Simulation summary

Crystal & Space group & Case & Method & Remark & Result & expt. \\
\hline
tetragonal CrK$_2$H$_5$ & P4/mmm, tetragonal & - & r²SCAN & - & hole mass (in the ab plane) 37 m_e; hole mass (along c) 44 m_e & - \\
monoclinic SrSi$_7$N$_{10}$ & Pc, monoclinic & - & r²SCAN & - & field gradient Vzz (Sr) -5.25 ×10²¹ V/m²; field gradient's asymmetry (Sr) 0.37; quadrupole coupling size (Sr) 38.7 MHz; highest NQR line (Sr) 6.38 MHz & - \\
Ga2Al4P3Sb3 & Pmm2 & - & PBE0-1/3 & - & computed band gap 2.3 eV & - \\
orthorhombic InSeCl & Pmmn, orthorhombic & with the lattice vectors of ScSeCl & rev-vdW-DF2 & - & computed band gap 0.4 eV & - \\
monoclinic In$_2$HgCu$_2$S$_5$ & Cm, monoclinic & nitrogen incorporated on the sulfur sublattice, Wyckoff position 2a (0.29, 0, 0.53) & HSE06 & - & transition level above valence band (0/-1) 0.03 eV; transition level below conduction band (0/-1) 0.72 eV & - \\
rhombohedral SnPbSe$_2$ & R3m, rhombohedral & - & revPBE0 & - & lowest optical phonon at the zone centre (negative if imaginary) 35.59 cm⁻¹ & - \\
Ti4Ru5Al & P4/mmm & - & r²SCAN & - & mean interband ε2 from 800 to 2500 nm 13 & - \\
tetragonal Au$_2$Y$_2$Ca & P4/mbm, tetragonal & - & r²SCAN & - & unscreened plasma energy of free electrons 2.91 eV; least unscreened plasma energy over polarisations 2.82 eV; lowest plasmon 11.43 eV; plasmonic quality −ε1/ε2 at 633 nm 0.76; sunlight absorbed by an opaque piece 37 %; daylight through a 10 nm film 39 % & - \\
hexagonal PdMgSc & P$\bar{6}$2m, hexagonal & - & r²SCAN & - & permittivity at 633 nm (ε1) -10; permittivity at 633 nm (ε2) 12 & - \\
cubic In$_3$CoBa & Pm$\bar{3}$m, cubic & - & HSE06 & - & computed band gap 0.0 eV & - \\
orthorhombic Ag$_5$NiMg$_6$ & Immm, orthorhombic & - & r²SCAN & - & formation energy -0.2 eV per atom & - \\
FeDyO$_3$ orthoferrite & - & - & PBE+D3 & - & formation energy -2.5 eV per atom & formation enthalpy = -1370 kJ/mol (298.15 K, solid-state electrochemical cells and DSC) \\
K2NiF4-type Ca$_2$GeO$_4$ & - & (001) biaxial strain, ε = -0.75% & revTPSS & - & volume 12 Å³ per atom & unstrained Ca2GeO4 (Pnma): volume = 14.46 Å³/atom (295 K, diffraction) \\
VW2Si6 & C222 & (001) surface, 12.9 Å film & optB88-vdW & - & work function 4.6 eV & - \\
monoclinic IrSbP & P2$_1$/c, monoclinic & oxygen incorporated on the phosphorus sublattice & r2SCAN with HSE06 band edges & further charges may be stable & transition level above valence band (+1/-1) 0.70 eV; transition level below conduction band (+1/-1) 0.76 eV & - \\
film of Yb$_3$Ge$_5$ on Ga$_2$AsSb(001) & - & - & r2SCAN with HSE06 band edges & this method failed a lab check: a barrier's change between two contacts on one III–V crystal; this method failed a lab check: a barrier's change between two nitrides or other such compounds on Si or Ge & electron barrier -0.0737 eV; hole barrier 0.485 eV & - \\
orthorhombic Sn$_2$AuSb$_2$ & Pbam, orthorhombic & - & r2SCAN+rVV10 & - & formation energy 0.1 eV per atom & - \\
cubic ZnRbCsSe & F$\bar{4}$3m, cubic & - & WC & - & computed band gap 1.7 eV & - \\
orthorhombic Nb$_2$Ca$_2$O$_7$ & Cmc2$_1$, orthorhombic & - & PBEsol & doubtful & electron effective mass 1.34 electron masses & - \\
orthorhombic VKF$_4$ & Pna2$_1$, orthorhombic & - & r2SCAN+U & - & electron density of states mass 31 m_e; effective density of conduction states at 300 K 4.2e+21 per cm³; distance to the next conduction band of its spin 0.00 eV; hole density of states mass 36 m_e; effective density of valence states at 300 K 5.4e+21 per cm³; distance to the next valence band of its spin 0.00 eV & - \\
orthorhombic Rh$_3$Ru$_3$MoW & Amm2, orthorhombic & - & r²SCAN & - & electron-phonon coupling constant λ 0.306; electrons' mean free path at 300 K 10.15 nm & - \\
monoclinic Hf$_2$S$_3$ & C2/m, monoclinic & - & r²SCAN & - & formation energy -1.8 eV per atom & - \\
orthorhombic Li$_4$GeO$_4$ & Cmcm, orthorhombic & germanium monovacancy, at the allowed chemical potentials that minimize its formation energy & r2SCAN with HSE06 band edges & further charges may be stable & formation energy with Fermi level at valence band top (charge -3) 14.62 eV; formation energy with Fermi level at valence band top (charge -4) 19.22 eV & - \\
rhombohedral ZnSrC$_2$O$_6$ & R$\bar{3}$, rhombohedral & - & r2SCAN+D3(BJ) & - & lowest optical phonon at the zone centre (negative if imaginary) 73.81 cm⁻¹; mean electronic relative permittivity 2.854; long-wavelength refractive index (mean over directions) 1.689; birefringence (extraordinary less ordinary index) -0.194 & - \\